At the r2SCAN level, YPd2ZnGa2 (P-3m1) shows a phonon-limited basal-plane resistivity at 300 K of 21.34 uOhm cm, a phonon contribution to the c-axis resistivity at 300 K of 41.41 uOhm cm, an electron-phonon coupling parameter of 0.639 and an electron MFP at 300 K of 5.233 nm.
At the r2SCAN + spin-orbit coupling level, electrons in Bi3ScO6 (P21/c) shows a 300 K Seebeck coefficient when doped to 1e+18 carriers per cubic centimeter of -437 μV K⁻¹, a 300 K Seebeck coefficient when doped to 1e+19 carriers per cubic centimeter of -244 μV K⁻¹, a 300 K Seebeck coefficient when doped to 1e+20 carriers per cubic centimeter of -86 μV K⁻¹ and a 300 K Seebeck coefficient when doped to 1e+21 carriers per cubic centimeter of -69 μV K⁻¹.
According to HSE06+D3, PtS2Cl2 (C2/m) has an a-axis length of 13.84 Å, a b-axis lattice constant of 3.583 Å, a c-axis length of 4.314 Å, a crystal density of 5.184 g cm⁻³, a mean nearest-neighbour (NN) spacing of 2.212 Å and a β angle of the conventional unit cell of 98.71 deg.
At the r2SCAN level, Pr12Pt7In (I4/mcm) shows a mean Pr Bader volume of 23.0 Å^3, a mean Pt Bader volume of 32.4 Å^3 and a mean In Bader volume of 41.7 Å^3.
At the HSE06 level, MgZnTe2 (Pmn21) shows a high-frequency dielectric constant of 6.04, an optical refractive index of 2.46, a birefringence magnitude of 0.039, a normal-incidence reflectivity from ε_∞ of 0.178 and an electronic polarizability α_e of 18.4 Å³ per formula unit.
At the r2SCAN+rVV10 level, amorphous Sn0.36In0.28Zn0.18Zr0.18O1.68 (remark: a learned potential made the glass) shows a harmonic lattice specific heat C_V at 500 K of 0.464 kJ/(kg K) and a harmonic lattice specific heat C_V at 600 K of 0.478 kJ/(kg K).
At the r2SCAN+rVV10 level, Na4La3CeS8 (R-3m) (at 300 K) shows a median mean free path of heat carriers of 22 nm, a median heat-carrier speed of 2.4 km s⁻¹ and a median heat-carrier lifetime of 8.7 ps.
According to r2SCAN+rVV10 with HSE06 band edges, Se_{Cd} in CdZnSe2 (P-4m2) (in the growth that favours it most) (remark: further charges may be stable) has a defect formation energy at the valence band maximum (q = +2) of 0.91 eV, a defect formation energy at the valence band maximum (q = +1) of 1.00 eV, a defect formation energy at the valence band maximum (q = 0) of 1.47 eV, a defect formation energy at the valence band maximum (q = -1) of 3.13 eV and a defect formation energy at the valence band maximum (q = -2) of 4.77 eV.
According to r2SCAN, HfPdZn (Cmcm) has a 5d orbital population per Hf atom (occupied states) of 3.2, an E_F-referenced center of mass of the occupied Hf 5d partial DOS of -2.62 eV, a 4d orbital population per Pd atom (occupied states) of 9.2, an E_F-referenced center of mass of the occupied Pd 4d partial DOS of -4.27 eV, a 3d orbital population per Zn atom (occupied states) of 9.9 and an E_F-referenced center of mass of the occupied Zn 3d partial DOS of -7.57 eV.
According to r2SCAN+rVV10 shifted to the HSE06 gap, LiSrScCl6 (P-31c) has a photon energy hν at the 1 per micron onset of direct absorption of 5.66 eV, a calculated optical absorption onset relative to E_g of 0.03 eV, a photon energy hν at the 10 per micron onset of direct absorption of 5.71 eV, an α_dir(589 nm) of 0.00 per μm and an ideal solar conversion efficiency of a 0.5 micron thick PV cell without phonon-assisted absorption of 0.0 %.
At the HSE06 level, Ba2InGa3Ge4 (P-4m2) shows a calculated band gap of 0.0 eV.
In the lab, ZrSiS (P4/nmm) shows a highest zone-centre phonon of 347 cm⁻¹ (tetragonal PbFCl-type, single crystal, 300 K, Raman spectroscopy). According to PBEsol, ZrSiS (P4/nmm) (remark: without LO-TO splitting) has a highest-frequency Γ mode without LO–TO splitting of 365 1/cm.
According to LDA, the (100) face of Cu3SbTe4 (I-42m) (6.0 Å film) (remark: doubtful: it includes the strain energy of another functional's geometry) has a surface energy σ of 0.6 J/m^2.
At the r2SCAN level, Ba2AgO2F2 (I4/mmm) shows a spectral position of the reflectivity minimum of 490 nm and a reflectance at the dip of 4 %.
According to HSE06, CaCdAsH (P63mc) (+0.5% uniaxial strain along [11-20]) has a calculated smallest direct gap of 1.894 eV, a strain energy E_s of 0.127 meV/atom and a stress along the uniaxial loading direction (positive for tension) of 0.421 GPa.
At the r2SCAN level, alpha-molybdenum disilicide (I4/mmm) (at 600 K) (remark: metallic, and in good metals electrons carry most of the heat; by r2SCAN, their part is 50 W/(m K) at 300 K; the lattice part leaves out scattering by electrons, so may be too high) shows a κ_L,a of 18 W/m·K, a b-direction phonon thermal conductivity k_ph of 18 W/m·K and a lattice part of the thermal conductivity along c of 24 W/m·K.
At the r2SCAN+rVV10 level, Y6Si2AsTe3 (C2/m) shows a principal EFG component V_zz at the Si site of 0.29 ×10²¹ V/m², an EFG asymmetry parameter η at the Si site of 0.10, a principal EFG component V_zz at the As site of 0.91 ×10²¹ V/m², an EFG asymmetry parameter η at the As site of 0.55, a magnitude of the As quadrupole coupling constant of 6.83 MHz and a highest-frequency As NQR line of 3.58 MHz.
At the r2SCAN+rVV10 level, C8H12CdN10O2 (Cc) shows a 2p orbital population per N atom (occupied states) of 3.5, a nitrogen 2p band centre (filled states only, valence band top at zero) of -4.27 eV, a 1s orbital population per H atom (occupied states) of 0.7 and a hydrogen 1s band centre (filled states only, valence band top at zero) of -4.78 eV.
At the r2SCAN level, Mg2RhIrSn4 (Amm2) shows a mean imaginary part of the interband dielectric function from 800 to 2500 nm of 21.
At the r2SCAN+U level, Mn2Ta2O7 (C2/m) shows a DOS effective mass m_d* of the conduction band of 3.1 m_e, an effective DOS N_c (T = 300 K) of 1.3e+20 cm⁻³, a CB1–CB2 separation within the CBM spin channel of 0.07 eV, a hole mass of 11 m_e, an effective hole mass for density of states calculations of 16 m_e and an effective density of states in the valence band at 300 K of 1.5e+21 cm⁻³.
According to LDA, In3AlAs3N (R3m) has a calculated band gap of 0.0 eV.
At the HSE06 level, YScSe2 (Cm) shows a calculated band gap of 0.0 eV.
According to r2SCAN, the 119Sn Mössbauer spectrum of Ca8Ga2Sn (C2/m) has a Sn Mössbauer isomer shift with respect to CaSnO3 or SnO2 of 1.91 mm/s.
At the r2SCAN level, Pd3Cd (I4/mmm) shows a mean imaginary part of the interband dielectric function from 800 to 2500 nm of 32.